r²SCAN gives La3CuAu3 (space group Imm2) a C11 of 82.7 GPa, a C12 of 59.1 GPa, a C13 of 51.3 GPa, a C22 of 102 GPa, a C23 of 70.2 GPa and a C33 of 89.6 GPa.

HSE06+D3 predicts that ZnPSe₃ (space group #148) has a maximum zone-centre phonon frequency ω_max of the modelled cell of 506.9 cm-1.

r²SCAN+U predicts that NiMgO₃ (space group #148) has a static relative permittivity of 11.

DFT-LDA predicts that CaSn2 (space group P-3m1) (remark: without LO-TO splitting) has an ω_max(Γ) of 162 cm-1.

r²SCAN gives CuFeIrS4 (space group Imma) a shortest Cu–S bond length of 2.26 angstrom, a shortest Fe–S bond length of 2.32 angstrom and a shortest Ir–S bond length of 2.36 angstrom.

r²SCAN gives neutral V(In) in In₂Pt₉Ta (space group #123) (at the In-rich extreme) a formation energy without structural relaxation of 3.07 eV.

r²SCAN predicts that AuZrSc₂N (space group #123) has a density of states at the Fermi level of 0.59 per eV per atom.

HSE gives the As(Ge)–V(Ge) complex in α-Ge a pair binding energy for E_F at the VBM (positive = bound) of 0.77 eV, a pair binding energy for E_F at midgap (positive = bound) of 1.11 eV, a pair binding energy for E_F at the CBM (positive = bound) of 1.43 eV and a pair binding energy for neutral defects (positive = bound) of 1.52 eV.

r²SCAN+rVV10 predicts that ZrSc₂K₂S₆ (space group #12) has a bulk modulus K of 45 GPa.

r²SCAN predicts that AmSrBaSbO₆ (space group #2) has an E_hull of 13 meV atom⁻¹, an E_coh per atom of 5.29 eV per atom, a D_calc of 7.48 g cm⁻³ and a ΔH_f (incl. SOC) of -2.734 eV per atom.

r²SCAN gives CrMn5Co2 (space group I4/mmm) a shear modulus of 79.0 GPa, a Young's modulus (Y) of 191 GPa, a transverse contraction ratio of 0.21, a D_calc of 7.21 g cm⁻³, a bulk modulus of 109 GPa and an A_U of 1.6.

r²SCAN + SOC gives p-type transport in Nb₃S₅ (space group #1) (remark: The undoped crystal's own electrons and holes change the coefficient by 10 μV/K or more up to 10²⁰ per cm³ at 300 K, up to 10²⁰ at 600 K and up to 10²⁰ at 900 K, and the second set's often at heavier doping and lower temperature too. Those values hang on the overlap, and on giving electrons and holes the same relaxation time. r2SCAN can close a real gap. HSE06 gives these bands no gap) an absolute Seebeck coefficient S(T = 900 K) at doping level N = 1e+18 cm⁻³ of 77 μV/K, an absolute Seebeck coefficient S(T = 900 K) at doping level N = 1e+19 cm⁻³ of 77 μV/K, an absolute Seebeck coefficient S(T = 900 K) at doping level N = 1e+20 cm⁻³ of 78 μV/K and an absolute Seebeck coefficient S(T = 900 K) at doping level N = 1e+21 cm⁻³ of 55 μV/K.

HSE06 + SOC gives p-type transport in MoY₂SiO₈ (space group #82) (remark: The holes are so heavy that they may hop rather than move in bands, which the calculation assumes) an absolute Seebeck coefficient S(T = 600 K) at doping level N = 1e+18 cm⁻³ of 865 μV/K, an absolute Seebeck coefficient S(T = 600 K) at doping level N = 1e+19 cm⁻³ of 666 μV/K, an absolute Seebeck coefficient S(T = 600 K) at doping level N = 1e+20 cm⁻³ of 468 μV/K and an absolute Seebeck coefficient S(T = 600 K) at doping level N = 1e+21 cm⁻³ of 268 μV/K.

r²SCAN predicts that TiW (space group Cmmm) has an E_hull of 68 meV atom⁻¹, an E_coh per atom of 6.31 eV per atom and a D_calc of 12.02 g cm⁻³.

r²SCAN gives the (101̄1) face of Pt₃La₇ (space group #186) (Pt termination above 2 La and, on the other side, 3 La termination above La) a γ_avg of 0.92 J m⁻² and an average tensile surface stress (τ_11 + τ_22)/2 of 0.6 N/m.

r²SCAN+rVV10 gives kesterite SnZnAg₂Te₄ a theoretical direct gap E_g^dir of 0.43 eV.

r²SCAN gives ScSbO₃ (space group #160) a theoretical lowest direct bandgap including spin-orbit interaction of 4.00 eV.

r²SCAN+rVV10 predicts that Cu₂Se (space group #12) has a selenium electric field gradient (V_zz) of 7.10 ×10²¹ V/m² and a selenium electric field gradient (EFG) asymmetry parameter of 1.

HSE gives chalcopyrite AlCuS₂ (remark: without LO-TO splitting) an ω_max(Γ) of 444 cm-1. Experimentally, it has a highest zone-centre phonon of 446 cm⁻¹ (single crystal, 300 K, Raman scattering).

r²SCAN gives Al₃K₄Si₃O₁₂Cl (space group #218) a potassium electric field gradient (V_zz) of 0.56 ×10²¹ V/m², a potassium electric field gradient (EFG) asymmetry parameter of 0.00, a K quadrupolar coupling constant C_Q (absolute value) of 0.812 MHz, a highest ν_NQR(K) of 0.406 MHz, an aluminum electric field gradient (V_zz) of -0.32 ×10²¹ V/m² and an aluminum electric field gradient (EFG) asymmetry parameter of 0.00.

r²SCAN predicts that TmPrS₃ (space group #11) has a conduction-band effective mass of 0.45 mₑ.

MACE-MPA-0 (machine-learned potential) predicts that NaSrBa₂ (space group #216) has a softest optical mode frequency at q = 0 (negative if unstable) of 59.00 cm-1.

r²SCAN gives AlZr₃ (space group #59) a plasma energy ħω_p of 2.75 eV, a square root of the mean-square Fermi velocity of 2.87 ×10⁵ m/s, a figure of merit ρ_0λ of 19.8 ×10⁻¹⁶ Ω m², a lowest Drude plasma frequency of 2.19 eV, a max. plasma freq. of 3.02 eV and a resistivity × MFP along the best axis of 17.0 ×10⁻¹⁶ Ω m².

a dielectric-dependent hybrid + SOC gives YInO3/PbHfO3 on NdScO3(001) a ΔE_v (YInO₃ relative to PbHfO₃) of -0.515 eV, a theoretical E_g(YInO₃) of 4.789 eV and a theoretical E_g(PbHfO₃) of 3.099 eV.